Computed values

With DFT-r2SCAN, we obtain for Pd3In(110) [Pm-3m, no. 221] (top layer a half layer of Pd, then PdIn) a specific surface energy of 1.45 J m⁻².

With DFT-r2SCAN, we obtain for Gd3Y5O12 [P1, no. 1] a bulk modulus B of 146 GPa.

Calculations on Pb3CdS2Se2(11-20) [R-3m, no. 166] (film 8.3 angstroms in thickness) with DFT-HSE06 yield a computed energy band gap of 2.11 eV.

With DFT-r2SCAN, we obtain for beta-LiUO2(AsO4) [P-1, no. 2] a G of 22.9 GPa, a Young modulus of 59.5 GPa, a negative ratio of transverse to axial strain of 0.30, a D_calc of 5.29 g/cm3, a bulk modulus under hydrostatic loading of 42.2 GPa and a universal anisotropy index A^U of 1.6.

Calculations on NbWIrPt [Pmmm, no. 47] with DFT-r2SCAN yield a Nb quadrupolar asymmetry parameter η_Q of 0.98, a magnitude of the Nb quadrupole coupling constant of 15.1 MHz and a highest ν_NQR(Nb) of 2.30 MHz.

Calculations on Sb2SiSe5 [P-1, no. 2] with r2SCAN+rVV10 yield a D_calc of 4.60 g/cm3, an energy above the convex hull of competing phases of 37 meV atom⁻¹ and a cohesive energy E_c of 3.32 eV/atom.

Calculations on Ti6Sn2C [P-3m1, no. 164] with DFT-r2SCAN yield a lightness (L*) of 73, a CIELAB a* (+ red, − green) of 0.00, a CIELAB b* of 2 and a chroma C* of 2.

With r2SCAN+rVV10, we obtain for Fm-3m KCl(100) on Fd-3m ZnAl2S4(100) a work of separation (WoS) of 0.186 J m⁻², a smallest cross-interface atomic separation of 2.32 Å and an interfacial dipole shift of -1.37 eV.

With r2SCAN+U, we obtain for Li2VF5 [C2/c, no. 15] an elastic tensor component C44 of 31.0 GPa, an elastic tensor component C55 of 33.4 GPa, an elastic tensor component C66 of 27.1 GPa, an elastic tensor component C15 of 5.2 GPa, an elastic tensor component C25 of 4.2 GPa and an elastic tensor component C35 of -14.6 GPa.

Calculations on CuScO3 [R3c] with r2SCAN+U yield a computed minimum direct energy gap of 1.33 eV.

Calculations on B-type AlP3O9(011) (top layer AlO3, then P) with DFT-r2SCAN yield an energy of occupied surface states above the valence band maximum of 1.98 eV, a bulk CBM minus lowest unoccupied surface-state energy of 2.17 eV and a mean in-plane tensile surface stress of 1.0 N/m.

With DFT-HSE06, we obtain for Mg2MnWO6 [R3] a computed minimum direct energy gap of 3.05 eV and a computed band-gap energy (incl. SOC) of 2.92 eV.

Calculations on Zn8TeSe2S5 [P1] with DD-r2SCANH with spin-orbit coupling yield a computed energy band gap of 3.09 eV.

Calculations on Cr2NiRh5 [I4/mmm, no. 139] with DFT-r2SCAN yield an imaginary dielectric function ε_2 (interband only) at 0.5 eV of 108, an imaginary dielectric function ε_2 (interband only) at 0.75 eV of 59, an imaginary dielectric function ε_2 (interband only) at 1 eV of 41, an imaginary dielectric function ε_2 (interband only) at 1.25 eV of 40, an imaginary dielectric function ε_2 (interband only) at 1.5 eV of 40 and an imaginary dielectric function ε_2 (interband only) at 2 eV of 35.

With DFT-HSE06, we obtain for FrGa3Cl8 [C2/m, no. 12] a computed minimum direct energy gap of 5.17 eV, a computed band-gap energy (incl. SOC) of 5.06 eV and a computed direct band gap with SOC of 5.17 eV.

Measurements on Co2Al5 (P63/mmc) find a Debye temperature of 601 K (single crystal, calorimetric, relaxation calorimetry). Calculations on Co2Al5 [P63/mmc, no. 194] with DFT-r2SCAN (remark: metallic, and in good metals electrons carry most of the heat) yield a Pugh's ratio B/G of 1.47, a longitudinal sound velocity of 7.72 km s⁻¹, a shear-wave speed c_s of 4.61 km s⁻¹, an average sound velocity of 5.11 km s⁻¹, a Debye temp. of 639 K and a minimum lattice thermal conductivity of 1.7 W/m-K.